Simulation summary

C18H10Cl2N2O4 (P21/c); PET-MAD-S 1.6+D3(BJ) (machine-learned potential) (remark: without LO-TO splitting); highest optical phonon frequency at Γ 3219 1/cm
CdMnO6Sn2 (No. 146); DFT (r2SCAN); ρ 6.66 g/cm3; E_compound − E_competing phases 26 meV/atom; cohesive energy per atom 4.54 eV atom⁻¹
2H-SiC (P63mc); r2SCAN+rVV10; B_0 230 GPa; vs lab value: SiC (zinc blende (3C, beta), F-43m): bulk modulus = 225 GPa (quoted earlier experiment)
Nb2O6Sr (No. 12), electron carriers; HSE06 with spin–orbit coupling; peak thermoelectric power factor per relaxation time at 300 K 7.4 ×10¹⁰ W/(m K² s); peak thermoelectric power factor per relaxation time at 600 K 23 ×10¹⁰ W/(m K² s); peak thermoelectric power factor per relaxation time at 900 K 36 ×10¹⁰ W/(m K² s)
As4Ca3Ge2 (No. 14), hole-type charge carriers; hybrid DFT (HSE06); peak thermoelectric power factor per relaxation time at 300 K 3.9 ×10¹⁰ W/(m K² s); peak thermoelectric power factor per relaxation time at 600 K 10 ×10¹⁰ W/(m K² s); peak thermoelectric power factor per relaxation time at 900 K 16 ×10¹⁰ W/(m K² s)
ZrRhCu (Imm2); DFT (r2SCAN); CIE L* 72; CIELAB a* (+ red, − green) 2; CIELAB b* -5; CIELAB chroma C* 5
CaPdSn2 (P21/m); DFT (r2SCAN); maximum ρλ over the transport axes 30.4 ×10⁻¹⁶ Ω m²
CKN5O2 (No. 9), -1.5% biaxial strain in the (001) plane; hybrid DFT (HSE06); calculated bandgap energy 4.37 eV
Sr2(NO3)(OH)3 (P-62m), electrons; r2SCAN with spin–orbit coupling; S (900 K, doping 1e+18 cm⁻³) -756 uV/K; S (900 K, doping 1e+19 cm⁻³) -558 uV/K; S (900 K, doping 1e+20 cm⁻³) -360 uV/K; S (900 K, doping 1e+21 cm⁻³) -168 uV/K
MnSe4Ta2 (No. 12), at 600 K; DFT (r2SCAN); median speed of the phonons responsible for heat conduction along the hardest heat-flow direction 1.2 km s⁻¹; median relaxation time of heat-carrying phonons along the lowest-κ direction 6.0 ps
Al2GeIn2MgS8 (No. 8); hybrid DFT (HSE06); calculated bandgap energy 0.67 eV
Li15Al16O32 (R-3m); DFT (r2SCAN); net spin moment 0.00 μB/atom
Ag2InMg (No. 123); DFT (r2SCAN); elastic stiffness constant C11 76.9 GPa; elastic stiffness constant C12 62.6 GPa; elastic stiffness constant C13 69.7 GPa; elastic stiffness constant C33 96.5 GPa; elastic stiffness constant C44 39.6 GPa; elastic stiffness constant C66 29.2 GPa
NaZnF3 (R3c); B3PW91; calculated direct band gap 6.372 eV
Bi3GaSe6 (No. 156); r2SCAN+rVV10; ρ 6.89 g/cm3; E_compound − E_competing phases 42 meV/atom; cohesive energy per atom 3.15 eV atom⁻¹
Y4SnCBi (Cmcm); DFT (r2SCAN); mean atomic volume 26.4 A^3/atom
RbSr2BiO5 (Immm); hybrid DFT (HSE06); calculated bandgap energy 2.80 eV
Zr3S4Te2 (P3m1); MS2; electronic density of states near the Fermi level (within about 0.2 eV) 0.242 states/eV per atom
MoTe2 (P21/m), at 1 GPa; optPBE-vdW; calculated bandgap energy 0.00 eV; vs lab value: MoTe2 (P21/m): band gap = 0.01 eV (film, 1 layer, Arrhenius fit of resistance near charge neutrality)
monazite-type O4SeSr, hole-type charge carriers; HSE06 with spin–orbit coupling (remark: The holes are so heavy that they may hop rather than move in bands, which the calculation assumes); S (300 K, doping 1e+18 cm⁻³) 765 uV/K; S (300 K, doping 1e+19 cm⁻³) 567 uV/K; S (300 K, doping 1e+20 cm⁻³) 369 uV/K; S (300 K, doping 1e+21 cm⁻³) 173 uV/K
Pt5RhY8 (No. 82); DFT (r2SCAN); electronic DOS at the Fermi energy 0.50 per eV per atom
GdCd2 (P6/mmm), (10-11) surface, ending in Cd over Gd; DFT (r2SCAN); γ_surf 0.89 J/m^2
Zr3GeO8 (001) covered by FeNi3 (100); r2SCAN+rVV10; shortest interfacial contact distance 1.88 Å; interface dipole -0.495 eV
Ag2La5Zn (No. 140); DFT (r2SCAN); electronic density of states near the Fermi level (within about 0.4 eV) 1.092 states/eV per atom
ClNpS (No. 59); r2SCAN+rVV10; net spin moment 0.00 μB/atom
As4Sn2Sr3 (No. 15); r2SCAN+rVV10; mean atomic volume 29.9 A^3/atom
B2 AgMg (No. 221); DFT (r2SCAN); mean atomic volume 17.9 A^3/atom; vs lab value: volume = 17.64 Å³/atom (diffraction)
Fe4P2Zr (No. 136); DFT (r2SCAN); CIE L* 76; CIELAB a* (+ red, − green) 0.00; CIELAB b* -1; CIELAB chroma C* 1
Mg3S2Se (No. 71), vanadium dopant on a Mg site, site 4i at 0 0 0.33; r2SCAN with HSE06 band edges; (2+/+) CTL above the VBM 0.15 eV; (2+/+) CTL below the CBM 3.07 eV; (+/0) CTL above the VBM 1.11 eV; (+/0) CTL below the CBM 2.11 eV
Cu3SiTe4 (No. 121), (001) surface plane; r2SCAN+rVV10; γ_surf 0.50 J/m^2
CsH4PtRb (No. 119), +1% uniaxial strain along [100]; optB88-vdW; mean atomic volume 22.1 A^3/atom
BeBr4Cu2 (No. 121); DFT (r2SCAN); energy above hull (E_hull) 28 meV/atom; cohesive energy per atom 3.10 eV atom⁻¹; ρ 4.54 g/cm3